1. InCa3Na3P4 [P6_3mc, No. 186]: r2SCAN shifted to the HSE06 gap static refractive index n(0) 2.61, ε_inf 6.83, index of refraction at 589 nm 2.94, Δn (long-wavelength limit) 0.037, birefringence at 589 nm 0.058, photon energy at which the direct absorption coefficient reaches 1 μm⁻¹ 1.92 eV
2. rock-salt BaO [Fm-3m, No. 225]: r2SCAN shifted to the HSE06 gap static refractive index n(0) 1.92, ε_inf 3.68, index of refraction at 589 nm 1.97, Abbe number 26, photon energy at which the direct absorption coefficient reaches 1 μm⁻¹ 3.56 eV, calculated absorption onset relative to the band gap 0.24 eV; vs experimental value: refractive index = 1.9 (300 K, over 400-700 nm), electronic permittivity = 3.83
3. GdBa2O3Br [P4/nmm, No. 129]: r2SCAN shifted to the HSE06 gap static refractive index n(0) 1.91, ε_inf 3.64, index of refraction at 589 nm 1.94, Δn (long-wavelength limit) 0.035, birefringence at 589 nm 0.037, Abbe number 38
4. CuMn2O4 [Imma]: r2SCAN+U shifted to the HSE06 gap static refractive index n(0) 2.53, ε_inf 6.42, index of refraction at 589 nm 3.05, Δn (long-wavelength limit) 0.036, birefringence at 589 nm 0.423, photon energy at which the direct absorption coefficient reaches 1 μm⁻¹ 2.04 eV